Crystal	Space group	Case	experimental value	Functional	Orientationally averaged κ_lat at 300 K from r2SCAN [W m⁻¹ K⁻¹]	Minimum principal component of κph(300 K) from the BTE at the r²SCAN level [W m⁻¹ K⁻¹]	Highest-to-lowest directional ratio of lattice thermal conductivity κl at 300 K obtained by solving the BTE with r2SCAN force constants	Mean fractional phonon linewidth at T = 300 K from r²SCAN Boltzmann transport calculations [%]	Wigner coherence term as a fraction of the total lattice thermal conductivity at 300 K (r2SCAN, Boltzmann transport) [%]
hexagonal BSb	P6₃mc, hexagonal	temperature: 300	-	Boltzmann equation in r2SCAN	316.0	286.08	1.16	0.04	0.01
YAlTeO6	P312	temperature: 300	-	Boltzmann equation in r2SCAN	13.0	10.96	1.27	0.89	1.34
orthorhombic K₂SrBeI₄Br₂	Cmc2₁, orthorhombic	temperature: 300	-	Boltzmann equation in r2SCAN	0.29	0.25	1.39	6.51	38.24
GaAl3As4	P-43m	temperature: 300	-	Boltzmann equation in r2SCAN	48.5	48.48	1.00	0.31	0.53
InGa4N5	I-4	temperature: 300	InGa4N5 (alloy, P63mc): thermal conductivity = 4.7 W/(m K) (film, doped, 125 nm, along c, 295 K, time-domain thermoreflectance)	Boltzmann equation in r2SCAN	80.8	79.43	1.03	0.21	0.13